{"compound": "InCrO3", "space_group": "R3c", "method": "r²SCAN+U", "ΔH_f [eV/atom]": -2.1}
{"compound": "WHfN₂", "space_group": "No. 187", "system": "at a pressure of 2 GPa", "method": "DFT-r2SCAN", "atomic volume [Å^3/atom]": 11}
{"compound": "AlMn₃C", "space_group": "No. 221", "method": "LDA, by a search for non-collinear orders", "net moment μ_net with unconstrained spin directions [μB per formula unit]": 5.03}
{"compound": "ZnPt₅Mg₄Ge₅", "space_group": "No. 82", "method": "DFT-PBEsol", "atomic volume [Å^3/atom]": 18}
{"compound": "ThCr2Si2-type Co₂TlSe₂", "method": "r²SCAN, by a search for non-collinear orders", "net moment μ_net with unconstrained spin directions [μB per formula unit]": 0.00}
{"compound": "β-MoFeO₄", "method": "r²SCAN+U", "ΔH_f [eV/atom]": -1.8, "observed": "formation enthalpy -1060 kJ/mol (298 K, Kubaschewski's thermochemical tables)"}
{"compound": "NiAs-type CuSn", "system": "(0001) biaxial strain, ε = -1.2%", "method": "DFT-PBEsol", "density of states within about 0.2 eV of the Fermi energy [states/eV per atom]": 0.313, "average v_F [10⁵ m/s]": 11.23, "Drude plasma energy ħω_p averaged over directions [eV]": 8.234, "ab-plane unscreened plasma frequency [eV]": 8.581, "unscreened plasma frequency along c [eV]": 7.493, "directionally averaged resistivity–mean free path product [10⁻¹⁶ Ω m²]": 8.959}
{"compound": "KNb(BO3)2", "space_group": "R-3", "method": "DFT-r2SCAN", "magnetization M [μB/atom]": 0.0}